{"compound": "Br6GePb2", "space_group": "P-31m", "system": "2D sheet, 1L", "method": "hybrid DFT (HSE06)", "computed smallest direct gap [eV]": 3.373}
{"compound": "I6In2LaNa", "space_group": "R3", "system": "ε_[0001] = -3%, uniaxial", "method": "hybrid DFT (HSE06)", "computed smallest direct gap [eV]": 3.599, "hole effective mass (harmonic mean over directions) [m_0]": 1.347, "energy difference ΔE with respect to the unstrained lattice [meV/atom]": 1.091, "uniaxial stress (+ tensile, − compressive) [GPa]": -0.230}
{"compound": "YAlCl6", "space_group": "C2", "system": "+2% biaxial strain in the (001) plane", "method": "HSE06+D3", "computed smallest direct gap [eV]": 5.866, "energy difference ΔE with respect to the unstrained lattice [meV/atom]": 3.707, "⟨σ∥⟩ (tension positive) [GPa]": 1.209}
{"compound": "BaO3Sb", "space_group": "R-3", "system": "biaxial ε∥ = -1.5%, (11-20) plane", "method": "HISS+SOC", "computed smallest direct gap [eV]": 3.414, "energy difference ΔE with respect to the unstrained lattice [meV/atom]": 4.792, "⟨σ∥⟩ (tension positive) [GPa]": -3.624, "lab value": "unstrained BaO3Sb (breathing-distorted cubic perovskite, Fm-3m): smallest direct gap 2.54 eV (powder, 300 K, diffuse reflectance spectroscopy)"}
{"compound": "F5H2NTe", "space_group": "P21", "system": "under an applied pressure of 1.5 GPa", "method": "HSE06+D3(BJ)", "computed smallest direct gap [eV]": 4.248}
{"compound": "trigonal Mg3Sb2", "system": "ε_[0001] = +1%, uniaxial", "method": "hybrid DFT (HSE06)", "computed smallest direct gap [eV]": 1.769}
{"compound": "Al2As5Ga2In", "space_group": "R3m", "method": "hybrid DFT (HSE06)", "computed smallest direct gap [eV]": 1.244}
{"compound": "CsH2KPd(110) surface", "space_group": "I4mm", "system": "9.0 Å thick layer", "method": "hybrid DFT (HSE06)", "computed smallest direct gap [eV]": 2.105}
{"compound": "Cs2NaInCl6", "space_group": "Fm-3m", "method": "DFT (r2SCAN)", "computed smallest direct gap [eV]": 3.731, "lab value": "optical gap 4.9 eV (powder, UV-vis absorption)"}
{"compound": "AlBN2", "space_group": "P3m1", "system": "biaxial ε∥ = +1.5%, (0001) plane", "method": "PBE0", "computed smallest direct gap [eV]": 7.122}
{"compound": "Mg3S4Zn", "space_group": "R-3m", "method": "hybrid DFT (HSE06)", "computed smallest direct gap [eV]": 3.241}
{"compound": "BaRhO6I", "space_group": "P312", "system": "+2.25% shear strain between [11-20] and [0001]", "method": "HISS+SOC", "computed smallest direct gap [eV]": 4.452}
{"compound": "CaPbSeO6", "space_group": "P312", "method": "PBEsol+U", "computed smallest direct gap [eV]": 1.637}
{"compound": "Ba2CdO6Se", "space_group": "Fm-3m", "method": "TM", "computed smallest direct gap [eV]": 0.172}
{"compound": "Cd2SnO4", "space_group": "Pbam", "system": "-2.4% biaxial strain in the (100) plane", "method": "DD-r²SCANH", "computed smallest direct gap [eV]": 3.005}
{"compound": "AlGa2Te3", "space_group": "C2/m", "system": "ε_[010] = -2.4%, uniaxial", "method": "r²SCAN+D3(BJ)+SOC", "computed smallest direct gap [eV]": 1.718}